Simulation summary

cyclohexasulfur (S) (under an applied pressure of 0.5 GPa) was studied in LDA, where its V/N equals 19.8 Å³/atom. Measurements on S (R-3) at ambient pressure find a volume of 24.10 Å³/atom (diffraction).

Within HSE06, CsYSnBr6 (space group P312) is found to have a calculated min. direct gap of 4.17 eV, a calculated band gap with SOC of 3.94 eV and a calculated minimum direct band gap with spin-orbit coupling of 3.94 eV.

TiAl7O12 (space group P1) was studied in r²SCAN (remark: doubtful: the reference from which the result counts may be unsound), where its energy of mixing ΔE_mix (reference states: Al2O3 and Ti2O3, both in space group Pbcn) equals 23.09 meV atom⁻¹.

YW4B (space group C2/m) was studied in r²SCAN, where its density equals 14.17 g/cm³, its ΔE vs. competing phases equals 60 meV atom⁻¹, its E_coh equals 7.14 eV/atom and its DOS at EF equals 0.44 per eV per atom.

perovskite KNiF3(100) surface (space group Pm-3m) (NiF2-terminated, with KF beneath, from the bulk band edges) was studied in r²SCAN+U, where its E_vac − E_CBM equals 2.24 eV.

An Al interstitial defect in WO3 (space group P21/c) was studied in r²SCAN with HSE06 band edges (remark: further charges may be stable), where its ε(+2/+3) − Ev equals 2.95 eV, its Ec − ε(+2/+3) equals 0.14 eV, its ε(+1/+2) − Ev equals 3.02 eV, its Ec − ε(+1/+2) equals 0.06 eV and its Ec − ε(0/+1) equals 0.02 eV.

O on the P site in ordered CdGe0.5Si0.5P2 (space group I-4) was studied in r²SCAN with HSE06 band edges, where its ε(0/+1) − Ev equals 0.82 eV, its Ec − ε(0/+1) equals 1.26 eV, its ε(-1/0) − Ev equals 0.94 eV and its Ec − ε(-1/0) equals 1.14 eV.

Within r²SCAN, C15 NbCr2 is found to have a niobium electric field gradient (Vzz) of 0.00 ×10²¹ V/m², a chromium electric field gradient (Vzz) of -1.75 ×10²¹ V/m², a quadrupole asymmetry parameter for chromium of 0.00, a magnitude of e²qQ/h at the Cr site of 6.33 MHz and a highest-frequency Cr NQR line of 3.17 MHz.

CuAu2Zn (space group P4/mmm) was studied in AM05 (remark: doubtful), where its mean Fermi speed equals 9.436 10⁵ m/s.

Electrons in 4H-ZnS (space group P63mc) was studied in HSE06+SOC, where its thermopower at 900 K for a doping level of 1e+20 cm⁻³ equals -91 uV/K.

Ca2PdZn6 (space group P-3m1) was studied in r²SCAN, where its mean Bader atomic volume of calcium equals 13.9 Å³, its mean Bader atomic volume of palladium equals 24.5 Å³ and its mean Bader atomic volume of zinc equals 18.4 Å³.

A Si monovacancy in InSiTe (space group R-3m) (in the growth environment that most promotes this defect) was studied in r²SCAN+rVV10 with HSE06 band edges (remark: further charges may be stable), where its defect formation energy at the valence band maximum (q = -1) equals 1.54 eV and its defect formation energy at the valence band maximum (q = -2) equals 1.92 eV.

Within HSE06+BSE, MgZnTiSnO6 (space group R3) is found to have an exciton binding energy (lowest direct state) of 0.479 eV, an optical gap (lowest bright exciton) of 4.137 eV and a 589 nm refractive index with excitonic contributions included of 2.195.

A vanadium monovacancy in Cu3VSe4 (space group P-43m) (in the growth environment that most promotes this defect) was studied in r²SCAN with HSE06 band edges (remark: further charges may be stable), where its defect formation energy at the valence band maximum (q = -1) equals 2.48 eV, its defect formation energy at the valence band maximum (q = -2) equals 3.73 eV, its defect formation energy at the valence band maximum (q = -3) equals 5.49 eV, its defect formation energy at the valence band maximum (q = -4) equals 7.84 eV and its defect formation energy at the valence band maximum (q = -5) equals 9.88 eV.

Ba2AsS3Br (space group Pnma) was studied in r²SCAN+rVV10, where its magnitude of e²qQ/h at the Br site equals 36.3 MHz and its highest-frequency Br NQR line equals 18.4 MHz.

Mg on the Cu site in AgCuGa2Te2Se2 (space group C2) (in the growth environment that most promotes this defect) was studied in r²SCAN+rVV10 with HSE06 band edges, where its defect formation energy at the valence band maximum (q = +1) equals -0.07 eV, its defect formation energy at the valence band maximum (q = 0) equals 1.11 eV and its defect formation energy at the valence band maximum (q = -1) equals 3.02 eV.

Within r²SCAN, SrCoRuP2 (space group I-4m2) is found to have a Bader partial charge averaged over Sr sites of 1.44 e, a Bader partial charge averaged over Co sites of 0.14 e, a Bader partial charge averaged over Ru sites of -0.16 e and a Bader partial charge averaged over P sites of -0.71 e.

Within r²SCAN, V3W3Al2 (space group R32) is found to have a volume-normalized absorption cross section of a small nanosphere in water (400–700 nm) of 9.9 μm²/μm³ and a volume-normalized absorption cross section of a small nanosphere in water (700–1350 nm) of 3.5 μm²/μm³.

Within r²SCAN, Y3HfIr4 (space group P4/mmm) is found to have a distance between the nearest hafnium and iridium atoms of 2.79 Å and a distance between the nearest yttrium and iridium atoms of 2.93 Å.

Ca3LaAl8 (space group P3m1) was studied in r²SCAN, where its E_f equals -0.39 eV/atom.

Cu8InSn2 (space group C2/m) was studied in r²SCAN (remark: without LO-TO splitting), where its highest optical phonon frequency at Γ equals 197 cm^-1.

Ta3MoS6 (space group P6322) was studied in r²SCAN, where its elastic constant C11 equals 231 GPa, its elastic constant C12 equals 63.4 GPa, its elastic constant C13 equals 65.4 GPa, its elastic constant C33 equals 206 GPa and its elastic constant C44 equals 89.3 GPa.

Within PBEsol, PdCuTe2Se2 (space group P2/m) (superlattice period 1 + 1) is found to have a polycrystalline transverse sound velocity of 1.907 km s⁻¹ and a θD from the mean sound velocity of 230.9 K.

TaNb2S6 (space group C2/m) was studied in r²SCAN+rVV10, where its L* (CIELAB colour) equals 64, its CIELAB a* equals 10, its b* value equals 15 and its chroma C* equals 18.

Within LDA, the (010) surface of In3SbS6 (space group P21/m) (7.7 Å film) is found to have a surface ionization potential (IP) of 6.15 eV.

BiFeO3 (space group R3m) was studied in r²SCAN+U, where its magnetic moment equals 0.00 μB/atom. In experiments on BiFeO3 (perovskite), the saturation moment per atom is 0.01 μB (in a saturating field, 5 K, weak ferromagnetism of canted antiferromagnet, epitaxial film, SQUID magnetometry).

Within r²SCAN, Y3Ni3Ga8 (space group Cm) is found to have a 4p-projected electron count per Ga site in the occupied bands of 2.2 and an occupied Ga 4p band center relative to the Fermi level of -3.38 eV.

Within r²SCAN shifted to the HSE06 gap, Cr5Al (space group Cmmm) is found to have a calculated onset–gap separation (E_onset − E_gap) of 0.34 eV, an optical absorption edge at 10 μm⁻¹ (direct transitions only) of 0.81 eV, an α_dir(589 nm) of 55 per μm and a theoretical maximum power conversion efficiency of a 0.5 μm thick solar cell from direct absorption of 0.1 %.

Pd7InP2 (space group I4/mmm) was studied in r²SCAN, where its indium electric field gradient (Vzz) equals -0.13 ×10²¹ V/m², its quadrupole asymmetry parameter for indium equals 0.00, its magnitude of e²qQ/h at the In site equals 2.44 MHz, its highest-frequency In NQR line equals 0.406 MHz, its phosphorus electric field gradient (Vzz) equals -0.08 ×10²¹ V/m² and its quadrupole asymmetry parameter for phosphorus equals 0.00.

Ni3Al2 (space group P4/mmm) was studied in r²SCAN, where its PDOS(EF) of nickel 3d orbitals per eV per atom of Ni equals 0.66 and its PDOS(EF) of aluminum 3p orbitals per eV per atom of Al equals 0.23.

Within r²SCAN, YCu4Sn (space group F-43m) is found to have a D(EF) of 0.58 per eV per atom.

Within GAM, Sr5PbSe6 (space group P-31m) is found to have an E_f of -1.42 eV/atom.